HSE06@PBE gives hexagonal InGaO3 (+1.6% uniaxial strain along [0001]) a computed min. direct gap of 3.308 eV. Experimentally, unstrained InGaO3 (β-Ga2O3 type, C2/m) has a band gap of 3.3 eV (approximate).

constrained RPA (on PBEsol's bands without spin) gives monoclinic Sr2Cu(PO4)2 (#12) a cRPA Hubbard U for the frontier d bands of 3.9 eV, a U_cRPA/W for the frontier d states of 5.94 and an interionic electron-transfer cost normalised to the hopping-induced spread of the orbitals of 4.89.

DFT-LDA predicts that orthorhombic ordered TaW0.5Mo0.5Se4 (#25) has a computed VBM–CBM gap of 0.0 eV.

DFT (PBE) predicts that orthorhombic TmCoNi3B4 (#25) (no spin) has a ΔE_f of -0.5 eV per atom.

r2SCAN meta-GGA gives orthorhombic Cs2NiSbAs (#40) a density of 4.91 g/cm³, a formation energy with respect to competing phases of 31 meV atom⁻¹ and a cohesive energy per atom of 2.79 eV per atom.

DFT (PBEsol) predicts that double perovskite Ba2MgWO6 (Fm-3m) has a lattice constant a of 8.088 angstrom, a density of 7.266 g/cm³, an average nearest-neighbor distance of 2.137 angstrom, a shortest Ba–neighbor distance in the first coordination shell of 2.861 angstrom and a maximum first-shell Ba–neighbour separation r_max of 2.861 angstrom. Measurements on it find a = 8.101 Å (single crystal, 100 K, single-crystal X-ray diffraction).

Stillinger-Weber (force field) predicts that zinc-blende ZnS (#216) (+3% uniaxial strain along [001]) has an energy difference ΔE with respect to the unstrained lattice of 2.838 meV atom⁻¹ and a uniaxial stress (+ tensile, − compressive) of 1.551 GPa.

r2SCAN meta-GGA predicts that monoclinic CsV2SbO8 (#14) has a density of 4.08 g/cm³, a formation energy with respect to competing phases of 8 meV atom⁻¹ and a cohesive energy per atom of 5.20 eV per atom.

HSE06 hybrid DFT gives zinc-blende boron phosphide (#216) (at 2 GPa) a computed min. direct gap of 4.408 eV. In experiments on BP (F-43m), the smallest direct gap is 4.25 eV (film, photo- and electroreflectance).

r2SCAN+rVV10 gives rhombohedral CsLu3As2Se2 (#166) (gap: HSE06, wavelength: 800, thickness: 500) a computed Kane energy parameter of the lowest vertical band-to-band transition of 2.98 eV.

r2SCAN meta-GGA gives hexagonal SrIr (#194) a magnetic moment per atom of 0.0 μB per atom.

DFT-LDA predicts that tetragonal ordered PbTe0.5S0.5 (#123) (remark: doubtful: the cell and its end members may not have kept one structure) has an energy relative to the composition-weighted average of PbTe and PbS in their Fm-3m forms of 87.64 meV atom⁻¹.